Measured properties

HgCl (calomel, I4/mmm, 8 atoms per cell, 299 K, X-ray diffraction) | experimental | unit cell volume 219 Å³
Li3Sb (α, Na3As type, P63/mmc, 8 atoms per cell, high-temperature modification) | experimental | unit cell volume 159 Å³
Nb3Sb (Pm-3n, Z = 2, diffraction) | experimental | unit cell volume 146 Å³
Fe2W (hexagonal, P63/mmc, Z = 4) | experimental | unit cell volume 149 Å³
FeSe2 (pyrite, Pa-3, 12 atoms per cell, synthesized under high pressure) | experimental | unit cell volume 193 Å³